wurtzite ZnS (space group P63mc); r²SCAN; isochoric molar heat capacity at 50 K 11.6 J/(mol K); isochoric molar heat capacity at 100 K 25.4 J/(mol K); isochoric molar heat capacity at 200 K 40.2 J/(mol K); isochoric molar heat capacity at 298 K 45.0 J/(mol K); isochoric molar heat capacity at 600 K 48.6 J/(mol K); isochoric molar heat capacity at 1000 K 49.4 J/(mol K) [lab value: ZnS (F-43m): heat capacity = 46 J/(mol K) (298.15 K, evaluated table of thermochemical data)]
AuPtTi2 (space group Cmmm); PBEsol+DMFT; electronic heat capacity coefficient 14.064 mJ/(mol K²)
Mo2Nb2Zr (space group Cmcm); r²SCAN; energy above the convex hull 86 meV atom⁻¹; cohesive energy Ec 5.98 eV atom⁻¹; D(EF) 1.07 per eV per atom; Sommerfeld parameter γ from the bare DOS at EF 12.60 mJ/(mol K²); density 8.77 g cm⁻³
CaY2Ag (space group P4mm); r²SCAN; energy above the convex hull 56 meV atom⁻¹; cohesive energy Ec 3.41 eV atom⁻¹; D(EF) 0.51 per eV per atom; Sommerfeld parameter γ from the bare DOS at EF 4.76 mJ/(mol K²); density 4.46 g cm⁻³
PtNi8Y3 (space group R3m); r²SCAN; energy above the convex hull 93 meV atom⁻¹; cohesive energy Ec 5.00 eV atom⁻¹; D(EF) 0.66 per eV per atom; Sommerfeld parameter γ from the bare DOS at EF 18.7 mJ/(mol K²); density 8.99 g cm⁻³; E_form (SOC) -0.393 eV atom⁻¹
BaCaMg2In4 (space group R-3m); r²SCAN; energy above the convex hull 83 meV atom⁻¹; cohesive energy Ec 2.55 eV atom⁻¹; D(EF) 0.28 per eV per atom; Sommerfeld parameter γ from the bare DOS at EF 5.36 mJ/(mol K²); density 4.82 g cm⁻³
Sc4CNS2 (space group P-3m1); r²SCAN; energy above the convex hull 43 meV atom⁻¹; cohesive energy Ec 6.14 eV atom⁻¹; D(EF) 0.27 per eV per atom; Sommerfeld parameter γ from the bare DOS at EF 5.20 mJ/(mol K²); density 3.78 g cm⁻³
CrLi2F6 (space group P21/c); r²SCAN+U; isochoric molar heat capacity at 50 K 22.5 J/(mol K); isochoric molar heat capacity at 100 K 72.0 J/(mol K); isochoric molar heat capacity at 200 K 144.9 J/(mol K); isochoric molar heat capacity at 298 K 179.1 J/(mol K); isochoric molar heat capacity at 600 K 210.6 J/(mol K); isochoric molar heat capacity at 1000 K 219.6 J/(mol K)
Ta3ZnCa4N8 (space group R-3m); r²SCAN; energy above the convex hull 72 meV atom⁻¹; cohesive energy Ec 5.77 eV atom⁻¹; D(EF) 0.14 per eV per atom; Sommerfeld parameter γ from the bare DOS at EF 5.1 mJ/(mol K²); density 7.55 g cm⁻³; E_form (SOC) -1.266 eV atom⁻¹
SnTiAu2 (space group P4/mmm); r²SCAN; energy above the convex hull 118 meV atom⁻¹; cohesive energy Ec 3.95 eV atom⁻¹; D(EF) 0.46 per eV per atom; Sommerfeld parameter γ from the bare DOS at EF 4.32 mJ/(mol K²); density 12.66 g cm⁻³
NbFeNi2O6 (space group R3); r²SCAN+U; lattice vibrational entropy at 50 K 6 J/(mol K); lattice vibrational entropy at 100 K 35 J/(mol K); lattice vibrational entropy at 200 K 111 J/(mol K); lattice vibrational entropy at 298 K 180 J/(mol K); lattice vibrational entropy at 600 K 331 J/(mol K); lattice vibrational entropy at 1000 K 452 J/(mol K)
La2Mg4CoCu (space group Amm2); r²SCAN; energy above the convex hull 53 meV atom⁻¹; cohesive energy Ec 3.00 eV atom⁻¹; D(EF) 0.52 per eV per atom; Sommerfeld parameter γ from the bare DOS at EF 9.76 mJ/(mol K²); density 4.50 g cm⁻³
BaSrAuGe3 (space group Fmmm); r²SCAN; energy above the convex hull 14 meV atom⁻¹; cohesive energy Ec 3.86 eV atom⁻¹; D(EF) 0.17 per eV per atom; Sommerfeld parameter γ from the bare DOS at EF 2.46 mJ/(mol K²); density 6.68 g cm⁻³; E_form (SOC) -0.719 eV atom⁻¹
AlGa2Mo12Si (space group Pmmm); r²SCAN; energy above the convex hull 2 meV atom⁻¹; cohesive energy Ec 5.34 eV atom⁻¹; D(EF) 0.47 per eV per atom; Sommerfeld parameter γ from the bare DOS at EF 17.9 mJ/(mol K²); density 9.34 g cm⁻³
Ti3CO3 (space group P21/m); r²SCAN; energy above the convex hull 11 meV atom⁻¹; cohesive energy Ec 6.86 eV atom⁻¹; D(EF) 0.24 per eV per atom; Sommerfeld parameter γ from the bare DOS at EF 4.06 mJ/(mol K²); density 4.54 g cm⁻³
Ca4AgAl (space group P4/mmm); r²SCAN; energy above the convex hull 52 meV atom⁻¹; cohesive energy Ec 2.64 eV atom⁻¹; D(EF) 0.86 per eV per atom; Sommerfeld parameter γ from the bare DOS at EF 12.18 mJ/(mol K²); density 2.63 g cm⁻³